K2RhH2F8 [P21/c] | DFT (r2SCAN) | site moments (Rh) 0.57 μB
ZnGa7 [Pm], spin-orbit: if heavy | DFT (r2SCAN) | logarithmic mean energy of the phonons that couple in r2SCAN, with any correction for spin-orbit coupling 12.8 meV | London penetration depth without defects in r2SCAN, with any correction for spin-orbit coupling 45 nm | coherence length without defects in r2SCAN, with any correction for spin-orbit coupling 4478 nm | product of λ and the phonons' mean square energy in r2SCAN, with any correction for spin-orbit coupling 103 meV²
Co2Pt3 [R-3m] | PET-OMat-S (machine-learned potential) | elastic constant C44 48.03 GPa | Poisson's ratio (Hill average) 0.350 | longitudinal speed of sound in a polycrystal 4.364 km/s | transverse speed of sound in a polycrystal 2.096 km/s | elastic Debye temperature 291.1 K
La2Cu7Zn3 [P2/m] | DFT (r2SCAN) | mean Bader charge (La) 1.44 e | mean Bader charge (Cu) -0.35 e | mean Bader charge (Zn) -0.15 e
SnNbCl6 [C2/m] | r2SCAN+rVV10 shifted to the HSE06 gap | refractive index at 589 nm (at 46° from a) 1.72 | refractive index at 589 nm (nearly perpendicular to the ac plane) 1.99 | refractive index at 589 nm (at 31° from c) 2.16
K2TeBr4I2 [I4/m], +1.5% biaxial strain in the (001) plane | DFT (r2SCAN) | energy relative to the unstrained cell 0.678 meV/atom | mean in-plane stress, positive in tension 0.183 GPa
CuCrF5 [C2/m] | r2SCAN+U | largest spin moment within a sphere 2.39 μB
ordered VI0.5Br1.5 [C2/m] | r2SCAN+U+rVV10 | electrons per atom (filled shells, V 3d) 3.7 | band centre from the valence band top (filled shells, V 3d) -0.89 eV | electrons per atom (filled shells, I 5p) 5.4 | band centre from the valence band top (filled shells, I 5p) -2.54 eV | electrons per atom (filled shells, Br 4p) 5.5 | band centre from the valence band top (filled shells, Br 4p) -3.32 eV
GdAl22O34 [P-1], (001) facet, terminated by 2 Al over 8 O, from the bulk band edges | hybrid DFT (HSE06) | surface ionization energy 3.3 eV
Nb3B2 [P4/mbm], (310) facet | DFT (r2SCAN) | surface energy 3.4 J/m2
LiTlCl4 [C2/m] | rev-vdW-DF2 | formation energy -1.2 eV/atom
TiNi12Ga3 [P4/mmm] | DFT (r2SCAN) | mean Bader charge (Ti) 1.45 e | mean Bader charge (Ni) -0.23 e | mean Bader charge (Ga) 0.45 e
C15H17N3O3 [P-1] | r2SCAN+rVV10 | electron density of states mass 11 m_e | effective density of conduction states at 300 K 8.8e+20 per cm³ | distance to the next conduction band 0.32 eV | hole mass 42 m_e | hole density of states mass 15 m_e | effective density of valence states at 300 K 1.4e+21 per cm³
Ti4WPd3 [P4/mmm] | r2SCAN-L | formation energy -0.4 eV/atom
LaCu4In [Cmmm] | BEEF-vdW | density of states within about 0.4 eV of the Fermi level 0.541 states/eV per atom
K2Dy2USe6 [C2/m] | r2SCAN+rVV10 | nearest neighbours (U–Se) 2.84 Å | nearest neighbours (Dy–Se) 2.86 Å | nearest neighbours (K–Se) 3.29 Å
film of AgGaS2(110) on Zr2N2S(0001) | r2SCAN+rVV10 | work of separation 0.60 J/m² | shortest distance across 1.98 Å | interface dipole 0.81 eV
TiNbRhAu [P4mm] | DFT (r2SCAN) | resistivity times mean free path along worst axis 11.0 ×10⁻¹⁶ Ω m² | spin polarisation of current 3 %
PdSnS [Pca21], (010) surface, 18.3 Å film | DFT-LDA | calculated band gap 0.0 eV
CuHgSI [Pna21] | r2SCAN+rVV10 | formation energy -0.3 eV/atom
La2Rh3ZnGa4 [P-4m2] | DFT (r2SCAN) | electrons per atom (filled shells, La 5d) 2.0 | band centre from the Fermi level (filled shells, La 5d) -2.57 eV | electrons per atom (filled shells, La 4f) 0.2 | band centre from the Fermi level (filled shells, La 4f) -1.66 eV | electrons per atom (filled shells, Rh 4d) 8.4 | band centre from the Fermi level (filled shells, Rh 4d) -2.41 eV
Ca4SnS5 [I4/mmm], (112) facet | r2SCAN+rVV10 | surface energy 0.6 J/m2
LaCuTeSe [P21/c] | r2SCAN+rVV10 and r2SCAN | strongest infrared line 157 cm-1 | strongest infrared line's intensity 155 km/mol | total infrared intensity 912 km/mol | highest polar longitudinal frequency 209 cm-1
wilkmanite (Ni3Se4) [C2/m] | DFT (r2SCAN) | volume 17 Å³/atom; vs expt.: volume 16.79 Å³/atom (diffraction)
SrCaMnO4 [I4mm] | hybrid DFT (HSE06) | free path beyond which half of the heat is carried at 300 K by the Boltzmann equation in HSE06 18.9 nm | share of the heat-carrying phonons' scattering that is by four-phonon collisions at 300 K by the Boltzmann equation in HSE06 14.5 % | share of the lattice thermal conductivity in HSE06 at 300 K that is left in grains of 50 nm 69.1 %
Sr2InGa3O8 [R-3m] | r2SCAN+D3(BJ)-ATM | hole mass (harmonic mean over directions) 3.889 m_e | highest zone-centre vibration of the computed cell 683.6 cm⁻¹ | energy of mixing from SrIn2O4 and SrGa2O4 in the Fd-3m structure 4.299 meV/atom
amorphous Cu46Zr46Al8 | DFT (r2SCAN) (remark: a learned potential made the glass) | density 7.06 g/cm³
Cs2ZrO3 [Cmcm], at 300 K | DFT (r2SCAN) | median speed (heat carriers along the worst direction) 1.3 km/s | median lifetime (heat carriers along the worst direction) 3.6 ps
AgVI3 [C2/m] | r2SCAN+U+rVV10 | bulk modulus 18 GPa
CaHf2ZrN4 [Imma] | DFT (r2SCAN) | daylight through a 10 nm film 82 % | width of hyperbolic range 0.00 eV | mean interband ε2 from 800 to 2500 nm 6.2
monoclinic ErP5O14 | DFT (r2SCAN) | distance to the next valence band 0.00 eV
Ba3HgMn2(SO4)6 [P312], (11-22) facet | r2SCAN+U | surface energy 0.4 J/m2